Simulation summary

r2SCAN meta-GGA run on Sc2Zn3 (Cmcm, no. 63) finished: resistivity × MFP, worst axis = 71.0 ×10⁻¹⁶ Ω m²
r2SCAN meta-GGA run on Zr2Ni6Cu (C2/m, no. 12) (remark: metallic, and in good metals electrons carry most of the heat) finished: B/G = 2.44, speed of sound (longitudinal) = 5.84 km/s, transverse acoustic velocity = 3.01 km/s, Debye velocity = 3.37 km/s, θ_Debye = 429 K, minimal lattice thermal conductivity (k_min) = 1.2 W/mK
r2SCAN meta-GGA run on In2Zr3OF12 (R-3m, no. 166) finished: 5s-projected electron count per In site in the occupied bands = 1.9, normalized first moment of the occupied In 5s projected density of states about the VBM = -1.22 eV, 5p-projected electron count per In site in the occupied bands = 0.4, normalized first moment of the occupied In 5p projected density of states about the VBM = -4.77 eV, 4d-projected electron count per Zr site in the occupied bands = 1.5, normalized first moment of the occupied Zr 4d projected density of states about the VBM = -5.91 eV
r2SCAN+rVV10 run on a-Ag5Se95 (remark: a learned potential made the glass) finished: mass density = 4.54 g/cc
r2SCAN meta-GGA run on L12 Ni3Pd finished: logarithmic volume derivative of the magnetic moment = 0.59, inverse volume compressibility = 204 GPa
r2SCAN meta-GGA run on SrAcS2(10-14) surface (R-3m, no. 166) finished: work function = 1.66 eV
r2SCAN meta-GGA run on LiSmGe(10-10) surface (P-62m, no. 189), terminated by Ge over Sm finished: work function = 3.77 eV
GGA-PBEsol run on h-TbInO3 finished: lattice parameter a = 6.294 Å, lattice constant c = 12.230 Å [experimental value: a = 6.309, c = 12.307 Å (273 K, diffraction)]